Simulation summary

## YPd2Sn (Fm-3m)
r2SCAN meta-GGA results
electron phonon coupling lambda: 1.91
three lowest branches share of lambda: 86 %
superconducting temperature: 6.2 K
superconducting temperature anisotropic: 6.3 K
superconducting temperature by McMillan's formula: 5.5 K
superconducting temperature by Allen and Dynes formula: 6.6 K
experiment: electron–phonon coupling constant 0.7 (polycrystal, by McMillan's formula, inverted McMillan formula from Tc and the Debye temperature), superconducting temperature 4.9 K (Heusler)

## Ni2SbZr (P63/mmc)
PBEsol+SOC results
electron phonon coupling lambda: 0.43
three lowest branches share of lambda: 27 %
superconducting temperature: 0.51 K
superconducting temperature anisotropic: 0.68 K
superconducting temperature by McMillan's formula: 0.57 K
superconducting temperature by Allen and Dynes formula: 0.58 K

## HfN2Sc (P4/mmm)
PBEsol+SOC results
electron phonon coupling lambda: 0.39
three lowest branches share of lambda: 31 %
superconducting temperature: 0.49 K
superconducting temperature anisotropic: 0.79 K
superconducting temperature by McMillan's formula: 0.60 K
superconducting temperature by Allen and Dynes formula: 0.61 K

## B4Mn2W (Immm)
DFT (PBEsol) results
electron phonon coupling lambda (carriers by spin, minority): 0.48
transport electron phonon coupling (carriers by spin, minority): 0.51

## Cu2Sr2Zn (Immm)
r2SCAN meta-GGA results
electron phonon coupling lambda: 0.40
three lowest branches share of lambda: 51 %
superconducting temperature: 0.16 K
superconducting temperature anisotropic: 0.21 K
superconducting temperature by McMillan's formula: 0.19 K
superconducting temperature by Allen and Dynes formula: 0.19 K

## CaLiSn (P-6m2)
r2SCAN meta-GGA results
electron phonon coupling lambda: 0.28
three lowest branches share of lambda: 25 %
superconducting temperature: 0.00 K
superconducting temperature anisotropic: 0.00 K
Sommerfeld coefficient with phonon enhancement: 2.9 mJ/(K² mol of formula units)
states of both spins at Fermi level: 0.32 per eV per atom

## GeNiY (Pnma)
r2SCAN meta-GGA results
electron phonon coupling lambda: 0.43
three lowest branches share of lambda: 16 %
superconducting temperature: 0.48 K
superconducting temperature anisotropic: 0.54 K
superconducting temperature by McMillan's formula: 0.54 K
superconducting temperature by Allen and Dynes formula: 0.55 K

## Bi4Sc5Se (I4/mmm)
PBEsol+SOC results
electron phonon coupling lambda: 0.38
three lowest branches share of lambda: 17 %
superconducting temperature: 0.13 K
superconducting temperature anisotropic: 4.6 K
superconducting temperature by McMillan's formula: 0.15 K
superconducting temperature by Allen and Dynes formula: 0.15 K